Calculated properties

compound	space group	expt.	theory	remark	result
reidite-type HfSiO4	-	HfSiO4 (I41/amd): formation enthalpy = -2050 kJ/mol (powder, 298 K, drop solution calorimetry)	the RPA on formation and cohesion (on r2SCAN's orbitals)	-	RPA formation energy -3.39 eV per atom; atomisation energy per atom within the random phase approximation (RPA) 6.83 eV per atom
MnFe3Si4	R3	-	the RPA on formation and cohesion (on r2SCAN's orbitals)	from α-Mn	RPA formation energy -0.306 eV per atom